TlFeP3O9 (P1, triclinic) | hybrid DFT (HSE06) | calculated Eg 4.02 eV
KSe8 (I-4m2, tetragonal) | DFT (PBEsol) | ρ 3.680 g cm⁻³ | mean nearest-neighbour (NN) spacing 2.404 Å | cell length a 7.675 Å | unit cell dimension c 10.28 Å | first-shell ⟨d⟩ at the Se site 2.272 Å
Zn5STe4 (Imm2, orthorhombic) | DFT (r2SCAN) | V/N 26.6 Å³/atom
PbFCl-type NdSF (001) deposited on tetragonal CuGaSe2 (101) | r²SCAN+rVV10 | interfacial work of separation 0.295 J/m^2 | shortest distance across the interface 2.23 Å | interfacial dipole shift -0.132 eV
AgCoF6 (P-1, triclinic) | r²SCAN+U+rVV10 | stiffness coefficient c11 73.7 GPa | stiffness coefficient c12 15.7 GPa | stiffness coefficient c13 36.1 GPa | stiffness coefficient c22 48.4 GPa | stiffness coefficient c23 28.2 GPa | stiffness coefficient c33 79.3 GPa
MgCr2Te4 (Fd-3m) | r²SCAN+rVV10 shifted to the HSE06 gap | absorption coefficient at 589 nm from direct transitions 28 per μm | maximum theoretical PV efficiency for a 0.5-micrometer-thick absorber (direct absorption only) 10.1 %
C4H14B5NO11 (P-1, triclinic) | hybrid DFT (HSE06) | calculated Eg 7.02 eV
Mg3ZnS2SeTe (Pm, monoclinic) | PET-OMat-S (machine-learned potential) | bulk modulus K 48 GPa
Zr3Mn8Al (Cm, monoclinic) | DFT (r2SCAN) | calculated Eg 0.00 eV
cubic TaC (100) deposited on trigonal HfSe2 (0001) | r²SCAN+rVV10 (remark: this method failed a lab check: work of separation) | interfacial work of separation 0.87 J/m^2
CoF2 (Pnma) | r²SCAN+U | ratio of bulk to shear moduli (K/G) 1.40 | speed of sound (longitudinal) 3.87 km/s | transverse elastic wave velocity vt 2.34 km/s | Debye sound velocity vD 2.59 km/s | Debye temperature TD 336 K | amorphous limit of the lattice thermal conductivity 0.91 W/mK; vs lab value: CoF2 (P42/mnm): Debye temperature 428 K (from elastic constants); CoF2 (rutile, P42/mnm): longitudinal speed of sound 5.438 km/s (298 K, isotropic Hill average from single-crystal elastic constants, resonance), transverse speed of sound 2.92 km/s (polycrystal)
Ba3In2(PO4)4 (P2_1/c, monoclinic) | DFT (r2SCAN) | formation energy per atom -2.74 eV/atom